Simulation summary

Within HSE06, Hf3V2In (Cmmm, #65) is found to have a net magnetic moment of 0.83 μB per atom.
Within r²SCAN, Zr4ZnSn (P4/mcc) is found to have a permittivity at 633 nm (ε1) of 2.2 and a permittivity at 633 nm (ε2) of 18.
Within r²SCAN, LiSb4Te7 (P-3m1, #164) is found to have a root-mean-square Fermi velocity of 3.55 10⁵ m/s, a plasma frequency along a of 2.01 eV, a plasma frequency along b of 2.01 eV, a plasma frequency along c of 1.38 eV and a mean plasma frequency within the layers in r2SCAN of 2.01 eV.
NdBi2O4Cl (P4/mmm, #123) was studied in r²SCAN, where its rms displacement along one axis at 298 K (Nd) equals 0.078 Å, its rms displacement along one axis at 298 K (Bi) equals 0.079 Å, its rms displacement along one axis at 298 K (O) equals 0.087 Å and its rms displacement along one axis at 298 K (Cl) equals 0.142 Å.
CuGa5Se4 (I-4, #82) was studied in r2SCAN+rVV10, where its volume equals 24.4 Å³ per atom.
Within r2SCAN+rVV10, Ge2SiC (R-3m, #166) (at 1 GPa) is found to have a density of states within about 0.2 eV of the Fermi level of 0.191 states/eV per atom.
CdCN2 (R-3m, #166) (-1% equibiaxial strain in (0001)) was studied in PET-MAD-S 1.6 (machine-learned potential), where its volume equals 13.0 Å³ per atom. When unstrained CdCN2 (R-3m) is measured, the volume is 13.10 Å³/atom (diffraction).
Within HSE06, Y3CuSnS7 (P63, #173) is found to have a lattice thermal conductivity along a at 300 K by the Boltzmann equation in HSE06 of 1.15 W/(m K), a lattice thermal conductivity along b at 300 K by the Boltzmann equation in HSE06 of 1.15 W/(m K), a lattice thermal conductivity along c at 300 K by the Boltzmann equation in HSE06 of 1.43 W/(m K), a free path beyond which half of the heat is carried at 300 K by the Boltzmann equation in HSE06 of 25.0 nm, a mean lattice thermal conductivity with one isotope of each element at 300 K by the Boltzmann equation in HSE06 of 1.26 W/(m K) and a share of the heat-carrying phonons' scattering that is by four-phonon collisions at 300 K by the Boltzmann equation in HSE06 of 8.1 %.
Within PBEsol, TaMoN (P4/nmm, #129) is found to have a density of 13.27 g/cm³, an energy above competing phases of 1 meV/atom and a states at Fermi level of 0.24 per eV per atom.
RbLaSnS4 (P21/m, #11) was studied in r2SCAN+rVV10, where its quadrupole coupling size (La) equals 51.9 MHz, its highest NQR line (La) equals 10.0 MHz, its field gradient Vzz (Sn) equals -5.97 ×10²¹ V/m² and its field gradient's asymmetry (Sn) equals 0.47.
CaCd2ZnSe4 (R3m, #160) was studied in MACE-MPA-0 (machine-learned potential) (remark: doubtful: the cell is unstable against strain in DFT), where its elastic constant C11 equals 50.69 GPa, its elastic constant C12 equals 35.39 GPa, its elastic constant C13 equals 28.04 GPa, its elastic constant C33 equals 67.81 GPa and its elastic constant C44 equals -9.56 GPa.
Ni(BF4)F (C2/c, #15) was studied in r2SCAN+U, where its formation energy equals -2.72 eV per atom.
A Cl_{O} center in Lu2WO6 (P2/c, #13) (4g site at (0.35, 0.03, 0.07)) was studied in r2SCAN with HSE06 band edges (remark: further charges may be stable), where its emission width at 300 K (hole capture at charge 0) equals 0.64 eV.
Within r2SCAN, from the optical spectrum, Nb3Mo2TcAl2 (C2, #5) is found to have a plasma energy of the free electrons of 2.59 eV.
Within LDA, RhLi7 (Fm-3m) is found to have a volume of 14.4 Å³ per atom.
Within r²SCAN, Cd4BeS5 (I-4, #82) is found to have an elastic constant (C16) of 9.2 GPa.